Simulation summary

formula & space group & system & measured & method & remark & result \\
\hline
Ti$_6$Sn$_5$ & P6$_3$/mmc & - & Sommerfeld coefficient 40 mJ/(mol K²) (at a low temperature, from the heat capacity) & r2SCAN & - & energy above hull 0.0 meV/atom; cohesive energy 4.43 eV/atom; states at Fermi level 0.65 per eV per atom; unenhanced Sommerfeld coefficient 16.8 mJ/(mol K²); density 6.90 g/cm³; formation energy with spin-orbit coupling -0.398 eV/atom \\
NiSbAsO$_6$ & P$\bar{3}$1c & - & - & r2SCAN+U & - & isochoric heat capacity (50 K) 16.2 J/(mol K); isochoric heat capacity (100 K) 52.2 J/(mol K); isochoric heat capacity (200 K) 116.1 J/(mol K); isochoric heat capacity (298 K) 157.5 J/(mol K); isochoric heat capacity (600 K) 203.4 J/(mol K); isochoric heat capacity (1000 K) 216.0 J/(mol K) \\
Ti$_2$Te & I4/mmm & - & - & PBEsol+DMFT & - & electronic heat capacity coefficient γ 6.510 mJ/(mol K²) \\
a-Zr$_{70}$Si$_{16}$Ta$_{14}$ & - & - & - & r2SCAN & a learned potential made the glass & vibrational entropy at 300 K 4.35 k_B per atom; zero-point energy 29.3 meV/atom \\
Ni$_3$Pt$_4$Cu & P4/mmm & +3% uniaxial strain along [001] & - & PBEsol+DMFT & - & electronic heat capacity coefficient γ 54.808 mJ/(mol K²) \\
B$_6$N$_5$P & Pmm2 & - & - & PBEsol & - & lowest optical phonon at the zone centre (negative if imaginary) 274.5 cm⁻¹; mean linear thermal expansion coefficient at 300 K 2.103 10⁻⁶/K; mean Grüneisen parameter at 300 K 0.813; heat capacity at constant pressure at 300 K 120.6 J/(mol K); entropy at 298.15 K 60.36 J/(mol K) \\
NiAs-type niobium(II) sulfide (NbS) & P6$_3$/mmc & - & - & PBEsol+DMFT & - & electronic heat capacity coefficient γ 3.604 mJ/(mol K²) \\
FeNiCu$_2$ & P4mm & - & - & r2SCAN & - & energy above hull 79 meV/atom; cohesive energy 4.25 eV/atom; states at Fermi level 0.52 per eV per atom; unenhanced Sommerfeld coefficient 4.92 mJ/(mol K²); density 8.83 g/cm³ \\